crystal & space group & system & functional & result & measured \\
\hline
Ca2CrZrO6 & No. 14 & - & r²SCAN+U & shear modulus 99.0 GPa; Young modulus 251 GPa; lateral contraction ratio ν 0.27; density ρ 4.53 g/cc; bulk modulus of elasticity 179 GPa; A^U 0.12 & - \\
Fr2RaZn3F12 & No. 166 & - & r2SCAN & average partial charge on francium by Bader partitioning 0.97 e; average partial charge on radium by Bader partitioning 1.78 e; average partial charge on zinc by Bader partitioning 1.67 e; average partial charge on fluorine by Bader partitioning -0.73 e & - \\
CaRu2C2 & No. 70 & - & r2SCAN & 400–700 nm absorption cross section per volume of a sphere in water in the small-particle limit 12 μm²/μm³; 700–1350 nm absorption cross section per volume of a sphere in water in the small-particle limit 4.8 μm²/μm³ & - \\
Ni2Al2Ge & No. 164 & - & BEEF-vdW & cell volume per atom 14.0 Å3/atom & - \\
NaSH & P21/m & - & r2SCAN & convex hull distance ΔE_hull 0.0 meV per atom; cohesive energy 2.93 eV per atom; density ρ 1.83 g/cc & NaSH (rhombohedral, R-3m): density 1.79 g/cm³ \\
GaAsSb (Sb fraction 0.8125)–AlPSb (Sb fraction 0.4375) heterointerface, pseudomorphic on InP(001) & - & - & HSE06 + SOC & VBM of the first layer relative to the second layer 0.865 eV; computed Eg(first layer) 0.630 eV; computed Eg(second layer) 1.300 eV & - \\
CaCoGe2 & No. 63 & - & r2SCAN & Ca-3d N(EF) per eV per Ca atom 0.32; Co-3d N(EF) per eV per Co atom 1.00; Ge-4s N(EF) per eV per Ge atom 0.043; Ge-4p N(EF) per eV per Ge atom 0.34 & - \\
Y3Pt2Zn & P4/mmm & - & r2SCAN & elastic stiffness constant C11 151 GPa; elastic stiffness constant C12 85.4 GPa; elastic stiffness constant C13 64.2 GPa; elastic stiffness constant C33 141 GPa; elastic stiffness constant C44 39.1 GPa; elastic stiffness constant C66 44.4 GPa & - \\
CdIn2Cl6 & No. 146 & - & r²SCAN+rVV10 & magnetic moment per atom 0.00 μB per atom & - \\
Rb2PbNp2Se6 & C2/m & - & r²SCAN+rVV10 & cell volume per atom 33.9 Å3/atom & - \\
PtCrO4 & No. 109 & - & r2SCAN & chromium electric field gradient (Vzz) -4.51 ×10²¹ V/m²; asymmetry parameter of the electric field gradient at Cr 0.30; magnitude of the Cr quadrupole coupling constant 16.4 MHz; highest zero-field quadrupole resonance frequency of the Cr nuclei 8.31 MHz & - \\
CuAu-ordered GaAlN2 & P-4m2 & electrons & r²SCAN + SOC & thermopower at room temperature for a doping level of 1e+18 cm⁻³ -324 uV/K; thermopower at room temperature for a doping level of 1e+19 cm⁻³ -144 uV/K; thermopower at room temperature for a doping level of 1e+20 cm⁻³ -39 uV/K & - \\
filled skutterudite LaFe4P12 & - & - & r2SCAN & shear modulus 130 GPa; Young modulus 309 GPa; lateral contraction ratio ν 0.19; density ρ 5.13 g/cc; bulk modulus of elasticity 164 GPa; A^U 0.01 & density 5.08 g/cm³ (X-ray density, X-ray diffraction), bulk modulus 150 GPa (powder, high-pressure synchrotron XRD) \\
RbMgInBr6 & P312 & - & r²SCAN+D3(BJ)-ATM & frequency of the lowest Γ-point optical mode (negative values denote imaginary frequencies) 43.14 cm⁻¹; mean high-frequency relative permittivity 2.961; direction-averaged n(0) 1.721; birefringence (ne − no) -0.120 & - \\
SrAl2S4 & Cccm & - & HSE06 & computed VBM–CBM gap 5.00 eV & - \\
In2AlAsSe3 & No. 8 & - & HSE06 + SOC & Seebeck coefficient S of the undoped material at 900 K -520 uV/K & - \\
Mg2Pd6B & P-3m1 & - & r2SCAN & computed VBM–CBM gap 0.00 eV & - \\
Ba2ZnGeN & No. 11 & - & r²SCAN+rVV10 & magnetic moment per atom 0.08 μB per atom & - \\
Ge2SeS & Pmc21 & Ga on Ge's site & r²SCAN+rVV10, against HSE06's band edges & trap depth of the deepest defect level, relative to the nearest band edge 0.51 eV; donor transition level below the conduction band minimum 1.16 eV; dopant acceptor level above the VBM 0.51 eV & - \\
KBaAmWO6 & No. 216 & - & r²SCAN shifted to the HSE06 gap & refractive index extrapolated to infinite wavelength 2.23; high-frequency dielectric constant ε∞ 4.96; refractive index at 589 nm 2.59; direct absorption edge (α = 1 μm⁻¹) 2.23 eV; computed optical absorption onset relative to Eg 0.08 eV; direct absorption edge (α = 10 μm⁻¹) 2.31 eV & - \\
Sr2RhZn & No. 160 & - & r²SCAN+rVV10 & ΔHf -0.34 eV per atom & - \\
Pt5Cu & P4/mmm & (110) surface, 5.8 Å film & r2SCAN & average nearest-neighbor distance ⟨dNN⟩ 2.665 Å; slab thickness d between the centres of the outermost atoms 3.919 Å; closest atom–atom distance 2.604 Å & - \\
KBa2BiFe4O10 (11-20) surface & No. 186 & - & r2SCAN & surface energy per unit area 0.72 J/m² & - \\
C8H8HoNO9 & No. 2 & - & r²SCAN+rVV10 shifted to the HSE06 gap & n (λ = 589 nm, E at 33° to b) 1.59; refractive index at 589 nm in a direction 38° from the a axis 1.85; refractive index at 589 nm approximately along c* 1.90 & - \\